DFT results

AuSn2Sb in R3m by r2SCAN+rVV10 => convex hull distance ΔE_hull 99 meV/atom, cohesive energy Ec 3.37 eV atom⁻¹, density of states at the Fermi level 0.48 per eV per atom, band-structure Sommerfeld coefficient γ_band 4.52 mJ/(mol K²), density 8.91 g/cc, formation energy E_f calculated with spin–orbit coupling (SOC) 0.012 eV atom⁻¹
Cu7Si2 in P-3m1 by DFT-r2SCAN => convex hull distance ΔE_hull 57 meV/atom, cohesive energy Ec 4.09 eV atom⁻¹, density of states at the Fermi level 0.24 per eV per atom, band-structure Sommerfeld coefficient γ_band 5.04 mJ/(mol K²), density 7.93 g/cc
Ti2SeS3 in Pm by r2SCAN+rVV10 => convex hull distance ΔE_hull 2 meV/atom, cohesive energy Ec 5.09 eV atom⁻¹, density of states at the Fermi level 0.05 per eV per atom, band-structure Sommerfeld coefficient γ_band 0.78 mJ/(mol K²), density 3.74 g/cc
Sc2PdSi2 in C2/m by DFT-r2SCAN => convex hull distance ΔE_hull 13 meV/atom, cohesive energy Ec 5.25 eV atom⁻¹, density of states at the Fermi level 0.41 per eV per atom, band-structure Sommerfeld coefficient γ_band 4.85 mJ/(mol K²), density 4.85 g/cc
hexagonal Lu2Fe17 by DFT-r2SCAN => convex hull distance ΔE_hull 29 meV/atom, cohesive energy Ec 4.64 eV atom⁻¹, density of states at the Fermi level 0.53 per eV per atom, band-structure Sommerfeld coefficient γ_band 23.8 mJ/(mol K²), density 8.43 g/cc; vs measured: density = 8.535 g/cm³ (Th2Ni17 type, X-ray density)
V12PdGa3 in Pmmm by DFT-r2SCAN => convex hull distance ΔE_hull 22 meV/atom, cohesive energy Ec 4.52 eV atom⁻¹, density of states at the Fermi level 1.05 per eV per atom, band-structure Sommerfeld coefficient γ_band 39.4 mJ/(mol K²), density 7.03 g/cc
NiRh2S4 in Imma by DFT-r2SCAN => convex hull distance ΔE_hull 79 meV/atom, cohesive energy Ec 4.42 eV atom⁻¹, density of states at the Fermi level 0.47 per eV per atom, band-structure Sommerfeld coefficient γ_band 7.84 mJ/(mol K²), density 5.76 g/cc
Sn4As3 in R-3m by r2SCAN+rVV10 => convex hull distance ΔE_hull 0.0 meV/atom, cohesive energy Ec 3.38 eV atom⁻¹, density of states at the Fermi level 0.26 per eV per atom, band-structure Sommerfeld coefficient γ_band 4.20 mJ/(mol K²), density 6.66 g/cc, formation energy E_f calculated with spin–orbit coupling (SOC) -0.081 eV atom⁻¹; vs measured: Sommerfeld coefficient = 6.657 mJ/(mol K²) (in a structure assigned to a non-centrosymmetric group, from 0.37 to 2 K, by heat capacity, on a single crystal)
LaNiCuSi2 in I-4m2 by DFT-r2SCAN => convex hull distance ΔE_hull 15 meV/atom, cohesive energy Ec 5.05 eV atom⁻¹, density of states at the Fermi level 0.42 per eV per atom, band-structure Sommerfeld coefficient γ_band 4.90 mJ/(mol K²), density 6.35 g/cc
Mg4RhIrSn2 in P-6m2 by DFT-r2SCAN => convex hull distance ΔE_hull 0.0 meV/atom, cohesive energy Ec 3.71 eV atom⁻¹, density of states at the Fermi level 0.35 per eV per atom, band-structure Sommerfeld coefficient γ_band 6.56 mJ/(mol K²), density 6.82 g/cc, formation energy E_f calculated with spin–orbit coupling (SOC) -0.459 eV atom⁻¹
Pd6Ga in R-3m by DFT-r2SCAN => convex hull distance ΔE_hull 69 meV/atom, cohesive energy Ec 4.15 eV atom⁻¹, density of states at the Fermi level 0.89 per eV per atom, band-structure Sommerfeld coefficient γ_band 14.70 mJ/(mol K²), density 11.3 g/cc
Sr3CuAu in C2/m by DFT-r2SCAN => convex hull distance ΔE_hull 64 meV/atom, cohesive energy Ec 2.86 eV atom⁻¹, density of states at the Fermi level 0.69 per eV per atom, band-structure Sommerfeld coefficient γ_band 8.15 mJ/(mol K²), density 5.15 g/cc, formation energy E_f calculated with spin–orbit coupling (SOC) -0.322 eV atom⁻¹
YPd4 in Imma by DFT-r2SCAN => convex hull distance ΔE_hull 36 meV/atom, cohesive energy Ec 4.78 eV atom⁻¹, density of states at the Fermi level 0.51 per eV per atom, band-structure Sommerfeld coefficient γ_band 6.05 mJ/(mol K²), density 10.06 g/cc
GdYBiO2 in I4mm by DFT-r2SCAN => convex hull distance ΔE_hull 0.0 meV/atom, cohesive energy Ec 6.12 eV atom⁻¹, density of states at the Fermi level 0.12 per eV per atom, band-structure Sommerfeld coefficient γ_band 1.45 mJ/(mol K²), density 7.89 g/cc, formation energy E_f calculated with spin–orbit coupling (SOC) -2.903 eV atom⁻¹
Hf5TiRh4 in P4/mmm by DFT-r2SCAN => convex hull distance ΔE_hull 41 meV/atom, cohesive energy Ec 6.55 eV atom⁻¹, density of states at the Fermi level 0.63 per eV per atom, band-structure Sommerfeld coefficient γ_band 14.9 mJ/(mol K²), density 12.69 g/cc, formation energy E_f calculated with spin–orbit coupling (SOC) -0.734 eV atom⁻¹
La2ZrIr4Ge3 in P-4m2 by DFT-r2SCAN => convex hull distance ΔE_hull 6 meV/atom, cohesive energy Ec 6.29 eV atom⁻¹, density of states at the Fermi level 0.40 per eV per atom, band-structure Sommerfeld coefficient γ_band 9.5 mJ/(mol K²), density 11.59 g/cc, formation energy E_f calculated with spin–orbit coupling (SOC) -0.907 eV atom⁻¹
Sr3Pt2Zn3 in Cmcm by DFT-r2SCAN => convex hull distance ΔE_hull 0.0 meV/atom, cohesive energy Ec 3.29 eV atom⁻¹, density of states at the Fermi level 0.51 per eV per atom, band-structure Sommerfeld coefficient γ_band 9.60 mJ/(mol K²), density 7.17 g/cc, formation energy E_f calculated with spin–orbit coupling (SOC) -0.623 eV atom⁻¹
La4AsSeS2 in P2/m by r2SCAN+rVV10 => convex hull distance ΔE_hull 10 meV/atom, cohesive energy Ec 5.88 eV atom⁻¹, density of states at the Fermi level 0.45 per eV per atom, band-structure Sommerfeld coefficient γ_band 8.56 mJ/(mol K²), density 5.95 g/cc
PtSi2 in C2/m by DFT-r2SCAN => convex hull distance ΔE_hull 128 meV/atom, cohesive energy Ec 5.34 eV atom⁻¹, density of states at the Fermi level 0.17 per eV per atom, band-structure Sommerfeld coefficient γ_band 1.23 mJ/(mol K²), density 8.87 g/cc, formation energy E_f calculated with spin–orbit coupling (SOC) -0.324 eV atom⁻¹
ZrVNi in Amm2 by DFT-r2SCAN => convex hull distance ΔE_hull 77 meV/atom, cohesive energy Ec 5.23 eV atom⁻¹, density of states at the Fermi level 0.99 per eV per atom, band-structure Sommerfeld coefficient γ_band 7.02 mJ/(mol K²), density 7.29 g/cc
V3P in I-4 by DFT-r2SCAN => convex hull distance ΔE_hull 16 meV/atom, cohesive energy Ec 5.07 eV atom⁻¹, density of states at the Fermi level 0.71 per eV per atom, band-structure Sommerfeld coefficient γ_band 6.64 mJ/(mol K²), density 5.99 g/cc
In5Se in P4/mmm by DFT-r2SCAN => convex hull distance ΔE_hull 129 meV/atom, cohesive energy Ec 2.52 eV atom⁻¹, density of states at the Fermi level 0.32 per eV per atom, band-structure Sommerfeld coefficient γ_band 4.56 mJ/(mol K²), density 6.89 g/cc
CuAu5Ga4 in C2/m by DFT-r2SCAN => convex hull distance ΔE_hull 50 meV/atom, cohesive energy Ec 3.37 eV atom⁻¹, density of states at the Fermi level 0.31 per eV per atom, band-structure Sommerfeld coefficient γ_band 7.2 mJ/(mol K²), density 12.44 g/cc, formation energy E_f calculated with spin–orbit coupling (SOC) -0.143 eV atom⁻¹
ZrCu2Al4 in P2_1/m by DFT-r2SCAN => convex hull distance ΔE_hull 57 meV/atom, cohesive energy Ec 4.35 eV atom⁻¹, density of states at the Fermi level 0.16 per eV per atom, band-structure Sommerfeld coefficient γ_band 2.59 mJ/(mol K²), density 5.05 g/cc